Calculated properties

1. CrAu<sub>14</sub>Sb in #38: r²SCAN Cr-site μ<sub>spin</sub> magnitude (incl. SOC) 3.82 Bohr magnetons
2. Fe<sub>2</sub>Co<sub>3</sub>Al in #164, double counting: fixed, bands: r2scan, kelvin: 600: r2SCAN+DMFT at 600 K with a fixed double counting, paramagnetic DMFT gap in the paramagnetic phase 0.0 eV, max. long-lived local moment m<sub>z</sub> (DMFT, PM phase) 2.49 Bohr magnetons, largest single-axis instantaneous local moment from dynamical mean-field theory 2.73 Bohr magnetons
3. YCoP in #194: r²SCAN unscreened Drude plasma frequency ħω_p 4.28 eV, smallest eigenvalue of the unscreened plasma frequency tensor 1.76 eV, lowest plasmon frequency 17.35 eV, plasmonic figure of merit −ε′/ε″ at 633 nm 0.46, solar-weighted absorptance of an optically thick sample 43 %, luminous transmittance T<sub>lum</sub> for a 10 nm thin film 43 %
4. MgHg7S4Se4 in P3m1, +1.2% biaxial strain in the (11-20) plane: r²SCAN strain component in the direction normal to (11-20) -1.388 %
5. 10H-SiC in #156: r²SCAN wavenumber of the lowest-lying optical phonon at the Brillouin zone centre (negative if imaginary) 93.99 cm⁻¹, average ε<sub>∞</sub> 6.612, long-wavelength index of refraction (isotropic average) 2.571, refractive index difference n<sub>e</sub> − n<sub>o</sub> 0.043 [expt.: SiC (3C (beta, cubic zinc blende), F-43m): electronic permittivity 6.49 (visible/NIR optical measurements); SiC (hexagonal, P63mc): refractive index 2.68 (single crystal, at 495.9 nm, 298 K); SiC (moissanite, P63mc): size of the birefringence 0.043 (synthetic)]
6. AuGaSn in #2: r²SCAN mean atoms-in-molecules (AIM) basin volume for Au 24.2 Å^3, mean atoms-in-molecules (AIM) basin volume for Ga 17.8 Å^3, mean atoms-in-molecules (AIM) basin volume for Sn 23.1 Å^3
7. Y<sub>2</sub>NiRhAs<sub>2</sub> in #26: r²SCAN mass per unit volume 7.51 g/cc, atomization energy per atom 5.17 eV/atom, density of states at the Fermi level 0.392 per eV per atom
8. Tl<sub>6</sub>I<sub>5</sub>Br in #12: r2SCAN+rVV10 calculated E<sub>g</sub>^dir (with SOC) 1.91 eV
9. ScHf<sub>2</sub>Pd<sub>4</sub>Si<sub>4</sub> in #71: r²SCAN abs. cross section per particle volume (small sphere in water, 400–700 nm) 13 μm²/μm³, abs. cross section per particle volume (small sphere in water, 700–1350 nm) 4.6 μm²/μm³
10. YAl<sub>2</sub>ScO<sub>6</sub> in #1: SevenNet-0 (machine-learned potential) G<sub>Hill</sub> 54.58 GPa, Hill-averaged Young's modulus 144.9 GPa, isotropic Poisson ratio (VRH) 0.327, v<sub>L</sub> (polycrystal) 7.193 km/s, speed of sound (shear waves, polycrystal) 3.647 km/s, Θ<sub>D</sub> (elastic) 539.4 K
11. Hf<sub>6</sub>Pd<sub>7</sub>Al<sub>16</sub> in #225, neutral Va<sub>Al</sub> defect, 32f site at (0.12, 0.12, 0.12), Al-rich conditions: r²SCAN defect formation energy 1.79 eV
12. Nb3N in Pnma: r²SCAN calculated E<sub>g</sub> 0.00 eV
13. IrNi<sub>2</sub>Cu in #123: r²SCAN mean atomic volume 11.7 Å³ per atom
14. BiInTeS2 in P21/m: r2SCAN+rVV10 conduction-band mass along the layers 0.37 m_e, m<sub>e</sub>* (DOS) 0.63 m_e, 300 K effective density of conduction-band states N<sub>C</sub> 1.3e+19 cm⁻³, ΔE to next CB 0.33 eV, hole effective mass m<sub>p</sub>* 0.73 m_e, hole mass m<sub>h</sub> along the layers 0.83 m_e
15. KNbV<sub>2</sub>O<sub>8</sub> in #62: r²SCAN calculated smallest direct band-gap energy E<sub>g</sub>,dir 2.96 eV
16. TiNb<sub>3</sub> in #225, neutral Va<sub>Nb</sub> defect (next to 4 Nb and 4 Ti), 32 atoms per supercell: HSE03 near-Fermi-level density of states (DOS, window half-width ≈ 0.4 eV) 1.322 states/eV per atom
17. SbTeSe in #12: r2SCAN with spin–orbit coupling (remark: The undoped crystal's own electrons and holes change the coefficient by 10 μV/K or more up to 10¹⁹ per cm³ at 300 K, up to 10²⁰ at 600 K and up to 10²⁰ at 900 K, and the second set's often at heavier doping and lower temperature too. Those values, of which some even have their sign reversed, hang on the overlap, and on giving electrons and holes the same relaxation time. r2SCAN can close a real gap. HSE06 gives these bands a gap of 0.21 eV) σ/τ (undoped, 300 K) 2.0 ×10¹⁸ per Ω m s, σ/τ (undoped, 600 K) 5.7 ×10¹⁸ per Ω m s, σ/τ (undoped, 900 K) 12 ×10¹⁸ per Ω m s
18. YAlS<sub>3</sub> in #62, at 300 kelvin: r²SCAN single-grain lattice thermal conductivity κ<sub>l</sub> (a axis, 100 nm grain) 2.1 W/m·K, lattice thermal conductivity κ<sub>L</sub> of an individual 100 nm crystallite along the b axis 2.1 W/m·K, intragrain lattice thermal conductivity along c for a grain size of 100 nm 1.8 W/m·K
19. Ba2Sr2Ca in Immm: r²SCAN maximum ρλ over the transport axes 139 ×10⁻¹⁶ Ω m², transport spin polarisation 34 %
20. Zr4Ga3 in P6/mmm: r²SCAN average Zr Bader charge 0.71 e, average Ga Bader charge -0.95 e
21. Na<sub>4</sub>OsN<sub>3</sub> in #9: r²SCAN Os–N nearest-neighbor distance 1.78 angstrom, Na–N nearest-neighbor distance 2.33 angstrom
22. film of TiN(100) on HfN(100): r2SCAN+rVV10 interfacial work of separation 1.35 J m-2, shortest film–substrate distance 2.34 angstrom, ΔΦ (TiN relative to HfN) 0.658 eV
23. VNiC in #189: r2SCAN+rVV10 near-Fermi-level density of states (DOS, window half-width ≈ 0.2 eV) 0.555 states/eV per atom, spin polarisation near the Fermi level 33.52 %, highest spin magnetic moment among all atomic sites 0.413 Bohr magnetons
24. Ta5Ir4Pd in P4/mmm: r²SCAN average Ta Bader charge 1.22 e, average Ir Bader charge -1.29 e, average Pd Bader charge -0.95 e